DFT results

RhSbO4 (space group Cmmm) was studied in r²SCAN, where its Rh 4d PDOS at EF (states/eV/Rh atom) equals 0.19, its Sb 5s PDOS at EF (states/eV/Sb atom) equals 0.011, its Sb 5p PDOS at EF (states/eV/Sb atom) equals 0.001 and its O 2p PDOS at EF (states/eV/O atom) equals 0.032. CaLaCuSeS2 (space group Cmcm) was studied in r²SCAN, where its electronic part of the relative permittivity (εel) equals 6.23, its phonon contribution to the static permittivity equals 8.45, its refractive index n equals 2.50, its birefringence equals 0.188, its reflectivity below the band gap equals 0.183 and its αe equals 21.8 Å³ per formula unit. CsRbAsH (space group Cm) was studied in r2SCAN+rVV10 shifted to the HSE06 gap, where its computed offset of the absorption onset above the band gap equals 0.36 eV, its absorption threshold for vertical transitions at α = 10 μm⁻¹ equals 2.81 eV, its direct contribution to the absorption coefficient at 589 nm equals 2.1 per μm and its maximum theoretical PV efficiency for a 0.5-micrometer-thick absorber (direct absorption only) equals 18.2 %. MgS (space group R3m) was studied in r²SCAN, where its first moment of the normalized magnesium partial phonon density of states equals 261 1/cm and its first moment of the normalized sulfur partial phonon density of states equals 237 1/cm. Y3Rh4Sn4 (space group Immm) was studied in r²SCAN, where its ΔEf equals -0.7 eV per atom. KNiIO6 (space group P312) was studied in r2SCAN+U, where its modulus of elasticity in shear equals 33 GPa and its elastic modulus (E) equals 85 GPa. YTiN2 (space group R-3m) was studied in r²SCAN, where its spectral extent of optical hyperbolicity equals 0.00 eV and its average imaginary part of the interband relative permittivity (800–2500 nm) equals 8.5. C16H24CdN8O8 (space group P-1) was studied in HSE, where its computed energy band gap equals 4.0 eV. Cs3O4F (space group I4/mmm) (lattice parameters set to Rb3O4F values) was studied in r²SCAN, where its lowest q = 0 optical phonon frequency ν_opt (minus sign if imaginary) equals 18.65 1/cm. Within r2SCAN+rVV10, Li2BaCl4 (space group I-42d) is found to have an energy above the convex hull of 66 meV atom⁻¹, a cohesive energy Ec of 3.98 eV per atom and a calculated density of 2.78 g cm⁻³. Dion–Jacobson layered perovskite RbLaNb2O7 (space group P4/mmm) was studied in r²SCAN, where its volume equals 15 Å3/atom. Within r2SCAN+rVV10, Cs2KCa2Cl7 (space group I4/mmm) is found to have an energy above the convex hull of 42 meV atom⁻¹, a cohesive energy Ec of 3.92 eV per atom and a calculated density of 2.69 g cm⁻³. Within r²SCAN, BaSr4 (space group R-3m) is found to have a computed energy band gap of 0.0 eV. Within r2SCAN+rVV10, SrCuScTe3 (space group P21/m) is found to have a mean Bader atomic volume of strontium of 20.1 Å^3, a mean Bader atomic volume of copper of 15.1 Å^3, a mean Bader atomic volume of scandium of 11.7 Å^3 and a mean Bader atomic volume of tellurium of 41.3 Å^3. CrB-type NbB (space group Cmcm) (under biaxial strain of +3% in the (010) plane) was studied in GGA-PBEsol, where its volume equals 12 Å3/atom. In experiments on unstrained NbB (Cmcm), the volume is 11.39 Å³/atom (diffraction). Within MACE-MPA-0 (machine-learned potential), LuTaO4 (space group Cmc21) is found to have a lowest q = 0 optical phonon frequency ν_opt (minus sign if imaginary) of 71.91 1/cm. NaSrGd2Y3O5Cl6 (space group Cm) was studied in HSE, where its maximum magnetic moment on an individual atom equals 6.89 Bohr magnetons, its magnetic polarization J equals 0.00 T and its E(lowest non-FM order) − E(FM) equals -33 meV per magnetic atom. AgInO(AsO4) (space group Pnma) (ISPIN = 1) was studied in r2SCAN+rVV10, where its volume equals 14 Å3/atom. HfSeH2 (space group Pmn21) (+2% uniaxial strain along [100]) was studied in PET-OMAD-S (machine-learned potential) (remark: without LO-TO splitting), where its top zone-centre optical mode equals 1360 1/cm. CuBO2 (space group I-42d) was studied in r2SCAN with HSE06 band edges (remark: only lower bounds), where its Fermi-level limit for hole doping measured upward from the top of the valence band equals -1.71 eV and its n-type Fermi-level limit below the conduction band edge equals 2.92 eV. Within a learned potential, a-Ga9Si8As41Te42 (at.%) is found to have a mass density (ρ) of 4.945 g cm⁻³, a number density n of 32.076 atoms/nm³ and a ⟨CN⟩ of 2.848. Within MACE-MPA-0 (machine-learned potential), YZnSn (space group P63/mmc) (under biaxial strain of -0.5% in the (0001) plane) is found to have a strain energy per atom of 0.321 meV atom⁻¹ and an average in-plane normal stress (+ tensile, − compressive) of -0.449 GPa. Li2Ca2Si5O13 (space group P-1) was studied in r²SCAN, where its band-gap shift per unit pressure equals 46.8 meV/GPa, its computed band gap volume deformation potential equals -3.75 eV, its computed change in the smallest direct energy gap per unit volumetric strain equals -3.89 eV and its bulk modulus −V(∂P/∂V) equals 80.1 GPa. a (100)-oriented Cs2H2SiP4O14 surface (space group P-1) (outermost layer HO2, subsurface O, CsO3, Cs, 2 P, P, P and 4 O) was studied in r²SCAN, where its surface formation energy equals 0.2 J/m^2.